DFT results

At the r²SCAN+SOC level, NiRu2Pt2 in I4/mmm shows a magnetic polarization J (spin only) of 0.21 T.
At the r2SCAN level, CuZnPtO4 in Imma (at a temperature of 600 K) shows a phononic part of the thermal conductivity for heat flow along the crystallographic a axis of 11 W m⁻¹ K⁻¹, a lattice thermal conductivity along the b axis of 18 W m⁻¹ K⁻¹ and a κ_L along c of 9.8 W m⁻¹ K⁻¹.
According to r²SCANh, of the electrons alone, at long wavelengths, RaCa3Ti4O12 in P4/mmm has a linear birefringence of 0.006 and a refractive index (RI) of 2.301.
At the rVV10 level, C6H10N2O4 in Ibam (remark: without LO-TO splitting) shows a maximum zone-center phonon frequency (no LO-TO splitting) of 3119 cm⁻¹.
According to PBE0, the point defect La_Zr in monoclinic ZrO2 has a transition level ε(0/−1) measured from the VBM of 1.11 eV.
According to r2SCAN, CsRb3CaP in P4/nmm (remark: the magnetic order is undecided) has a largest local moment of 0.03 μB, a μ_0M_s of 0.01 T and a magnitude of the spin polarisation P at the Fermi energy of 1 %.
According to r2SCAN, La2AlSn in Amm2 has an absorptive part of the interband relative permittivity at 0.5 eV of 15, an absorptive part of the interband relative permittivity at 0.75 eV of 15, an absorptive part of the interband relative permittivity at 1 eV of 21, an absorptive part of the interband relative permittivity at 1.25 eV of 18, an absorptive part of the interband relative permittivity at 1.5 eV of 17 and an absorptive part of the interband relative permittivity at 2 eV of 17.
According to r²SCAN+U, CsCr(SO4)2 in P-3 has a μ_0M_s of 0.19 T. In experiments on it, the saturation moment per atom is 0.25 μB (powder, 1.8 K, magnetisation against field).
According to r2SCAN, a-(SiO2)0.678(B2O3)0.111(GeO2)0.211 (remark: a learned potential made the glass) has a static dielectric constant of 4.012.
According to r2SCAN, the (10-11) surface of Co3Ge2 in R-3m has an E_vac − E_F of 4.68 eV.
At the r2SCAN level, Zr2SiN4 in Pnma shows a volume per atom of 11.6 A^3/atom.
At the r²SCAN+SOC level, Zr3AlC2 MAX phase (remark: The undoped crystal's own electrons and holes change the coefficient by 10 μV/K or more up to 10²¹ per cm³ at 300 K, up to 10²¹ at 600 K and up to 10²¹ at 900 K, and the second set's often at heavier doping and lower temperature too. Those values hang on the overlap, and on giving electrons and holes the same relaxation time. r2SCAN can close a real gap. HSE06 gives these bands no gap) shows a Seebeck coefficient α at 300 K without doping of 7 μV K⁻¹, a Seebeck coefficient α at 600 K without doping of 13 μV K⁻¹ and a Seebeck coefficient α at 900 K without doping of 14 μV K⁻¹.
At the r2SCAN level, La2(SeO3)3 in Pnma shows a bulk modulus B_0 of 62 GPa.
According to r²SCAN+U, La2CoPdO6 in P21/c has a per-atom electron population of the occupied La(5d) states of 1.1, a centroid of the occupied La 5d PDOS (E_VBM = 0) of -3.28 eV, a per-atom electron population of the occupied La(4f) states of 0.2, a centroid of the occupied La 4f PDOS (E_VBM = 0) of -2.31 eV, a per-atom electron population of the occupied Co(3d) states of 7.1 and a centroid of the occupied Co 3d PDOS (E_VBM = 0) of -2.92 eV.
According to r²SCAN+rVV10, Rb2CeAcS4 in P2/m has an average Bader volume of Rb of 28.8 Å^3, an average Bader volume of Ce of 21.1 Å^3, an average Bader volume of Ac of 25.0 Å^3 and an average Bader volume of S of 36.2 Å^3.
According to r2SCAN, Rh5CuGa6 in Immm has an elastic stiffness constant C11 of 291 GPa, an elastic stiffness constant C12 of 159 GPa, an elastic stiffness constant C13 of 129 GPa, an elastic stiffness constant C22 of 269 GPa, an elastic stiffness constant C23 of 152 GPa and an elastic stiffness constant C33 of 278 GPa.
According to r²SCAN+U, Ta3W(PO4)6 in R3 has a shortest P–O distance of 1.49 angstrom, a shortest Ta–O distance of 1.94 angstrom and a shortest W–O distance of 2.10 angstrom.
According to PBEsol+DMFT, MgTi2CSn in P4/mmm has a largest persistent d-electron local moment in the paramagnet of 0.248 μB, a max. d-shell μ_inst of 1.630 μB and a mass enhancement factor of 1.260.
According to HSE06, Ge on Y's site in amorphous Y2O3 (remark: this method missed its lab check; a learned potential made the glass) has a standard deviation over sites of the vertical charge transition level above the VBM, charge 0 to +1 of 0.44 eV, a standard deviation over sites of the vertical charge transition level above the VBM, charge 0 to -1 of 0.35 eV and a standard deviation over sites of the vertical charge transition level above the VBM, charge -1 to 0 of 0.30 eV.
At the WC level, ordered Sn0.5Ge0.25Si0.25 in P-4m2 (-1% biaxial strain parallel to (001)) shows a calculated bandgap of 0.00 eV.
According to r²SCAN+rVV10, a film of InN(10-10) [P63mc] on La2O3(0001) [P-3m1] has a work of separation W_sep of 1.44 J/m^2, a minimum atom–atom distance between film and substrate of 2.14 angstrom and an interface dipole of 0.92 eV.
According to r²SCAN+rVV10, Ni(H2PO2)2·6H2O in C2/c has a μ_0M_s of 0.094 T.
According to r2SCAN, Sc3Sn7 in Cmmm has a Fermi-level density of states of 0.36 per eV per atom.
According to r2SCAN, the (20-1) surface plane of Mn3Au11 in C2/m (outermost layer a half-occupied layer of Au, subsurface a half-occupied layer of Au, a half-occupied layer of Au, Au, Au and Mn) has an E_vac − E_F of 4.72 eV.
According to PBEsol, SrCoO6Br in P312 (remark: doubtful) has a direction-averaged optical dielectric constant of 7.961 and a directionally averaged long-wavelength refractive index of 2.822.
According to r2SCAN, a neutral Ni vacancy (site 4 of 5) in Mn2FePdNi8 in Amm2 (24-atom cell) has an electronic density of states near the Fermi level (within about 0.4 eV) of 0.623 states/eV per atom, a near-E_F spin polarization of -46.58 %, a net spin magnetic moment per cell of 31.77 μB and a highest spin magnetic moment among all atomic sites of 3.763 μB.
At the rigid-ion Morse (force field) level, Mg2GeO4 in Imma ([001] axis strained by +2%, remaining dimensions unchanged) (remark: without LO-TO splitting) shows a maximum zone-center phonon frequency (no LO-TO splitting) of 872 cm⁻¹. In the lab, unstrained Mg2GeO4 (Fd-3m) shows a highest zone-centre phonon of 777 cm⁻¹ (powder, Raman).
According to r²SCAN+rVV10, Y3AsTe2 in Immm has a reflectivity (450 nm) of 24 %, a reflectivity (550 nm) of 20 %, a reflectivity (633 nm) of 17 % and a reflectivity (650 nm) of 17 %.
According to r2SCAN, the point defect V_Si[0] in orthorhombic Ru2Si3 (8d (0.07, 0.21, 0.94), Si-rich chemical potentials) has an unrelaxed formation energy E_f of 4.01 eV.
According to r2SCAN, the (010) surface plane of Li5NbO5 in C2/m (outermost layer Li5NbO5, subsurface Li5NbO5, from the bulk band edges) has a surface ionisation energy of 5.76 eV.
According to r²SCAN+rVV10 with HSE06 band edges, the point defect Si_i in Tl2SiS3 in P-1 (remark: further charges may be stable) has an unpaired-electron count n_unp at a net charge of +4 of 0.00, an unpaired-electron count n_unp at a net charge of +3 of 1, an unpaired-electron count n_unp at a net charge of +2 of 0.00, an unpaired-electron count n_unp at a net charge of +1 of 1 and an unpaired-electron count n_unp at a net charge of 0 of 0.00.
According to rev-vdW-DF2, 4H-SnS2 in P63mc (at a pressure of 2 GPa) has a lowest Γ-point phonon frequency excluding acoustic modes (imaginary reported as negative) of 38.66 cm⁻¹, an average lattice thermal conductivity at 300 K of 9.959 W m⁻¹ K⁻¹, a lattice thermal conductivity κ_⊥ (normal to c) at 300 K of 13.23 W m⁻¹ K⁻¹, a c-axis component of the lattice thermal conductivity tensor at 300 K of 3.409 W m⁻¹ K⁻¹ and an isotropic average of the lattice thermal conductivity tensor at 300 K in the absence of isotopic disorder of 10.22 W m⁻¹ K⁻¹. In the lab, SnS2 (P-3m1) shows a thermal conductivity of 3.45 W/(m K) (nanostructure, 16 nm, in the basal plane, 295 K, microfabricated thermoelectric measurement platform).